DFT results

Calculations on B3ReTi (No. 63) with DFT-PBEsol yield a theoretical band gap of 0.0 eV.
Calculations on Br2CuGaI2 (No. 5) with hybrid DFT (HSE06) yield a theoretical band gap of 3.1 eV.
With HSE06@PBE, we obtain for a sheet of Hg6TeS3Se2 (+0.8% biaxial strain in its plane) a theoretical band gap of 1.0 eV.
With r2SCANh, we obtain for AgAl2LiS4 (No. 7) a theoretical band gap of 4.1 eV.
Calculations on Ca3O6Sc2 (No. 139) with DFT (r2SCAN) yield a theoretical band gap of 3.4 eV.
With DFT (r2SCAN), we obtain for CeNa2S3 (No. 12) a theoretical band gap of 1.5 eV.
Calculations on Sn2PbGeSe2Te2 (Pm) with optB86b-vdW yield a theoretical band gap of 0.3 eV.
Calculations on GaMnS7Y3 (No. 173) with DFT (r2SCAN) yield a theoretical band gap of 1.8 eV.
Calculations on Ba3HfO9Zr2 (No. 164) ([0001], [11-20] shear strain component = +1.12%) with evGW0@r2SCAN yield a theoretical band gap of 5.1 eV.
With r2SCANh+SOC, we obtain for Se3Sr (No. 7) a theoretical band gap of 1.3 eV.
With DD-PBE0, we obtain for Cs2F6Pd (No. 225) a theoretical band gap of 7.8 eV.
With AK13, we obtain for AgLiCdSiS4 (I-4) a theoretical band gap of 3.1 eV.
With G0W0 with spin-orbit coupling, we obtain for YAP (AlO3Y) a theoretical band gap of 8.3 eV.
With hybrid DFT (HSE06), we obtain for CaMnAs2 (Fmm2) a theoretical band gap of 0.0 eV.
Calculations on ordered In0.6Ga0.4As (No. 160) ((0001) biaxial strain, ε = -1.5%) with AM05 yield a theoretical band gap of 0.0 eV.
Calculations on BiCrO8P2 (No. 164) with hybrid DFT (HSE06) yield a theoretical band gap of 4.8 eV.
With G0W0 with spin-orbit coupling, we obtain for As5Ir7Se9Te2 (No. 1) a theoretical band gap of 0.9 eV.
Calculations on Sr2Mg(BO3)2 (C2/m) with GW (G0W0@r2SCAN) yield a theoretical band gap of 7.9 eV. Experimentally, it has an optical gap of 7.21 eV (single crystal, UV cut-off edge in transmission).
With hybrid DFT (HSE06), we obtain for N3STi4 (No. 194) a theoretical band gap of 0.0 eV.
Calculations on BeGa2GeP4 (I-42m) with hybrid DFT (HSE06) yield a theoretical band gap of 1.8 eV.
Calculations on HfSSe3Ti (No. 156) with HSE12 yield a theoretical band gap of 0.7 eV.
Calculations on GeO4Zr (No. 65) with mTASK yield a theoretical band gap of 2.9 eV.
With DFT (r2SCAN), we obtain for Ba3Cr2O5P2Sc2 (No. 139) a theoretical band gap of 0.0 eV.
Calculations on N6NbRu2Zr3 (No. 156) with HSEsol yield a theoretical band gap of 0.0 eV.